Crystal; Symmetry; System; Method; Remark; Volume [Å³ per atom]; experiment
PbZnSSe; #186; -; PBEsol; -; 27.5; -
AuCu2VSe4; #111; -; TM; -; 22.3; -
KMg4Bi3; P4/mmm; -; r2SCAN+rVV10; -; 31.5; -
Y3RhIr2Zn2Sn; #38; -; r2SCAN; -; 19.7; -
C14H14CuN4O6; P-1; -; r2SCAN+rVV10; -; 9.7; volume = 10.38 Å³/atom (200 K, diffraction)
NbSn2S3Te2Se; Cm; -; r2SCAN+D3(BJ); -; 27.1; -
NbAgCo4; F-43m; -; HSE06; doubtful; 13.8; -
CdVBr4; C2/m; -; r2SCAN+U+rVV10; -; 27.3; -
Ru6Al4CuNi; P3m1; -; PET-OMat-S (machine-learned potential); -; 13.9; -
NiFe3O6; Cmmm; -3% uniaxial strain along [001]; HSE06; -; 10.2; -
Sc2HfIn; #123; -; HSE12s; -; 23.1; -
NaBaHgSb; P4/nmm; -; r2SCAN; -; 31.3; -